Calculated properties

In experiments on Rh (Fm-3m), the volume is 13.75 Å³/atom (diffraction). Within DFT-r2SCAN, hcp Rh in P6₃/mmc, no. 194 is found to have a volume per atom of 13.8 Å³ per atom. Within r2SCAN+rVV10, CaNbP in P4/nmm, no. 129 is found to have a volume per atom of 19.9 Å³ per atom.